DFT results

Compound; Symmetry; Case; Method; Result; expt.
InN (indium mononitride); F-43m; P = 10 GPa; DFT-PBEsol; V/N 15 Å³/atom; InN (P63mc) at ambient pressure: volume = 15.39 Å³/atom (diffraction)
HoBi2O4Cl; P4/mmm; T/K = 300; DFT-r2SCAN; "cubic-to-harmonic force ratio in percent at classical thermal displacements 15; four-phonon scattering as a percentage of all scattering of heat-carrying phonons 8; percentage of lattice thermal conductivity from wave-like tunnelling 3"; -
ZnSb(010) on CsS(101); -; -; r²SCAN+rVV10; "work of interfacial separation 0.18 J/m^2; shortest interfacial contact distance 3.73 angstrom; interfacial dipole 1.34 eV"; -
Ni2Pd2Au3In2; P1; ordered variant in P1; DFT-HSE06; calculated E_gap 0.0 eV; -
Heusler TiCu2Al; -; Na_Cu center, substitution level 1/16; DFT-HSE06; DOS near E_F (about ±0.4 eV) 0.331 states/eV per atom; -
MoNi3; Pmmn; -; DFT-r2SCAN; ρλ figure of merit along the worst transport axis 28.7 ×10⁻¹⁶ Ω m²; -
Sb2Se2S; Pnma; -; DD-r²SCANH with spin-orbit coupling; calculated E_gap 1.5 eV; Sb2Se2S (alloy, Pnma): band gap = 1.25 eV (nanostructure, optical absorption)
Ag2TeI6; R-3; -; rVV10; "c33 27.74 GPa; c44 7.74 GPa; ν (Hill average) 0.332"; -
TiVPt14; P4/mmm; -; DFT-r2SCAN; density of states at the Fermi energy 1.05 per eV per atom; -
PuSb (plutonium antimonide); Fm-3m; biaxially strained by +2.25% in the (001) plane; DFT-PBEsol; V/N 30 Å³/atom; unstrained PuSb (Fm-3m): volume = 30.15 Å³/atom (diffraction)
La6Bi2As3Te; C2/m; -; r²SCAN+rVV10; "shear modulus 37.3 GPa; Young's modulus E 93.6 GPa; ν 0.26; volumetric mass density 6.88 g/cm³; bulk modulus −V(∂P/∂V) 63.8 GPa; A_U 1.3"; -
HgHfCl6; R-3; -; r²SCAN+rVV10; V/N 25 Å³/atom; -
ordered Ga0.125Al0.875P0.25As0.75; Pm; biaxially strained by -2% in the (100) plane; GLLB-SC; hole effective mass (harmonic mean over directions) 0.307 m_0; -
Rb2WSe4 (rubidium tetraselenotungstate); Pnma; -; r²SCAN+rVV10; "shear modulus 10 GPa; Young's modulus E 25 GPa"; -
RbZr2N3; P-3m1; temperature: 300, bands: hse06, carriers: electrons, doping: 19; strained cells' levels (r²SCAN, without spin-orbit coupling); electron deformation potential 3.4 eV; -
NiZr4(PO4)6; Pc; -; r²SCAN+U; V/N 14 Å³/atom; -